Simulation summary

Calculations on Y3As2Te [P-3m1] with phonons alone in PBEsol, at 300 K yield an electron mean free path at 300 K of 15.6 nm.

Calculations on caustic soda [P2_1/c] with r²SCAN+rVV10 yield a formation enthalpy of -1.47 eV atom⁻¹. Experimentally, NaOH (rhombic, Cmcm) has a formation enthalpy of -425 kJ/mol, or -1.47 eV/atom (298 K).

With r²SCAN, we obtain for K2NiH6 [Fm-3m] a q_Bader(H) of -0.34 e.

With r²SCAN+U, we obtain for Mo3 O8 [Cmmm] a formation enthalpy of -1.90 eV atom⁻¹.

Calculations on Cl3 Cr1 Rb1 [P4/mbm] (u: 3.9, double counting: following, kelvin: 600) with PBEsol+DMFT at 600 K with U = 3.9 eV yield a spectral weight on magnetic ions normalised to the total at the poorer edge of the DMFT energy gap, assigned 0 if there is no gap or a broad band sets it of 78 %.

With PET-OMAD-S (machine-learned potential), we obtain for NbC [P-6m2] a stiffness matrix element C44 of 68.18 GPa, a Poisson's ratio νH in the Hill approximation of 0.313, a polycrystalline P-wave velocity of 7.302 km/s, an aggregate shear-wave velocity VS of 3.811 km/s and a Debye temperature from elastic constants of 565.3 K. Experimentally, NbC (Fm-3m) has a Debye temperature of 761 K (calorimetric, per gram-atom of alloy, low-temperature heat capacity). Experimentally, NbC (fcc, Fm-3m) has a Poisson's ratio of 0.21.

With LDA, we obtain for a two-dimensional crystal of Br1 Ga1 S1 [Pmmn] (2L) a cleaving energy of 0.27 J/m^2.

With WC, we obtain for Al1 Ga3 N4 [P3m1] (-0.8% uniaxial deformation along [0001]) a calculated lowest direct bandgap of 2.384 eV. In experiments on Al1 Ga3 N4 (alloy, P63mc), the band gap is 3.95 eV (film, 106 nm, 300 K, spectroscopic ellipsometry).

With r²SCAN+rVV10, we obtain for I3 Rb1 Y1 [P6_3/m] a lowest of the three principal plasma energies of 0.65 eV and a solar absorptivity of a planar surface of 79 %.

With r²SCAN, we obtain for Ca2 Ge1 N4 Zn2 [R-3m] a total magnetic moment per atom of 0.00 μB per atom.

Calculations on PdUO4 [I4/mmm] with HSE yield a calculated Eg^dir of 1.75 eV.

Calculations on β-elemental tin with r²SCAN yield a near-Fermi-level density of states (DOS, window half-width ≈ 0.2 eV) of 0.445 states/eV per atom, a mean carrier speed at the Fermi energy of 13.34 10⁵ m/s, an unscreened plasma energy averaged over polarisation directions of 9.059 eV, an ωp (basal plane) of 9.321 eV, a ħω_p,c of 8.510 eV and a product of resistivity and electron mean free path, averaged over directions of 8.688 10⁻¹⁶ Ω m².

With GGA-PBEsol, we obtain for Al4 P1 Sb3 [R3m] a calculated band gap Eg of 0.25 eV.

Calculations on Br1 S1 Zr1 [Pmmn] with r²SCAN+rVV10 yield a formation enthalpy of -1.76 eV atom⁻¹.

Calculations on Ni3Sn-type MoRh3 with GGA-PBEsol yield an ωln of 22.2 meV, a defect-free London length λL of 48 nm, a clean-limit coherence length of 622 nm and a λep⟨(ħω)²⟩ of 231 meV².

With r²SCAN, we obtain for PrNi2Ge2 [I4/mmm] a mass per unit volume of 7.94 g/cm3, an energy relative to the most stable decomposition products of -47 meV atom⁻¹ and a DOS at the Fermi level of 0.69 per eV per atom.

Calculations on a two-dimensional crystal of diantimony tritelluride [Pnma] (thickness 1 layer) with PET-MAD-S 1.6+D3(BJ) (machine-learned potential) yield a cleaving energy of 0.32 J/m^2.

With LDA, we obtain for germanium(II) fluoride [Pnma] (+3% biaxial strain parallel to (010)) a calculated band gap Eg of 3.97 eV.

With r²SCAN+rVV10, we obtain for Y3H2S3 [I4/mmm] a total magnetic moment per atom of 0.00 μB per atom.

Calculations on perovskite potassium trifluoromagnesate [Pm-3m] with LDA yield a Poisson's ratio νH in the Hill approximation of 0.244, a polycrystalline P-wave velocity of 6.947 km/s, an aggregate shear-wave velocity VS of 4.043 km/s and a Debye temperature from elastic constants of 584.5 K. When it is measured, the Poisson's ratio is 0.234 (perovskite, single crystal, 298 K, Hill average of single-crystal constants, ultrasonic pulse), the longitudinal speed of sound is 6.683 km/s (perovskite, single crystal, 298 K, Hill average of single-crystal constants, ultrasonic pulse), the transverse speed of sound is 3.934 km/s (perovskite, single crystal, 293 K, Hill average of single-crystal constants, ultrasonic pulse) and the Debye temperature is 557 K (perovskite, single crystal, 298 K, from elastic constants, from Hill average velocities, ultrasonic pulse).

Calculations on Re1 S1 Te1 [F-43m] with GGA-PBE yield a mass per unit volume of 8.70 g/cm3 and an energy of cohesion of 4.81 eV atom⁻¹.

With GFN1-xTB (tight binding), we obtain for wurtzite BP [P63mc] a calculated lowest direct bandgap of 2.622 eV. As measured, BP (F-43m) has a smallest direct gap of 4.25 eV (film, photo- and electroreflectance).

With r²SCAN, we obtain for Ir3 Si1 [I4/mcm] a formation enthalpy of -0.40 eV atom⁻¹. When it is measured, the formation enthalpy is -36.7 kcal/mol (298 K).

Calculations on TaRuCo2 [P4/mmm] with GGA-PBEsol yield a room-temperature resistivity of 16.3 μΩ·cm.